First-principles data

K₂CuNbS₄ in Fddd | r²SCAN+rVV10 | mean atomic volume: 25.5 Å³/atom [experimental value: volume = 26.50 Å³/atom (diffraction)]
PtCdPb in F4̄3m | isotropic Eliashberg theory in r²SCAN | T_c (iso. Eliashberg, r2SCAN): 0.0 K
zirconium oxysulfate (ZrO(SO₄)) in Cmc2₁ | r²SCAN+D4 | density: 3.00 g/cm³ | formation energy ΔE_cp relative to the most competing phases: 19 meV per atom
Ba3Y2O6 in I4/mmm | PBEsol | directional harmonic mean hole mass ⟨1/m_h*⟩⁻¹: 1.451 m0
KCuTe₂ in P4/nmm | r2SCAN | density: 5.02 g/cm³ | formation energy ΔE_cp relative to the most competing phases: 16 meV per atom | E_coh: 2.89 eV per atom | density of states at the Fermi energy: 0.40 per eV per atom
Nb₂CBi₂ in P3̄m1 | r2SCAN | density: 9.63 g/cm³ | formation energy ΔE_cp relative to the most competing phases: 34 meV per atom | E_coh: 5.33 eV per atom | density of states at the Fermi energy: 0.45 per eV per atom
AgAl (112̄0) surface in P6̄m2, thickness t = 5.9 Å | LDA | WF: 4.33 eV
Ba₂SrZrO₅ in Imm2 | HSE06 | E_form: -2.98 eV per atom
Li₅Fe₄As₄ in P4mm | r2SCAN | density: 4.60 g/cm³ | E_coh: 3.33 eV per atom
BaCaP2Se6 in P21 | HSE06 | calculated min. direct gap: 3.20 eV
PtHgCd in Pmmm | r2SCAN | E_form: -0.25 eV per atom
LiIn₃Bi in P4mm, wavelength: 532, thickness: 10 | r²SCAN+rVV10, for the best-conducting or the mean polarisation | lowest plasmon excitation energy (polarization-averaged or polarized along the best-conducting direction): 12.38 eV